Calculated properties

1. O6SnV2 (P-31m), (11-20)-oriented surface, t_film = 9.7 Å: r2SCAN (remark: doubtful: the run may have ended in a false, metastable or unconverged electronic or spin state) largest spin moment on one atom 0.775 μB
2. MnTe (P63/mmc): HSEsol (remark: not the ground state) largest spin moment on one atom 4.263 μB [lab value: ordered moment = 4.62 μB (for Mn, at 2 K, by neutron diffraction, on a single crystal)]
3. IrNa4O4 (C2/m): PBEsol largest spin moment on one atom 1.288 μB
4. F6LiRu (P312), +3% biaxial strain in (11-20), no Poisson relaxation: r2SCAN largest spin moment on one atom 1.837 μB, energy relative to the unstrained cell 4.911 meV/atom, mean in-plane stress, positive in tension 2.027 GPa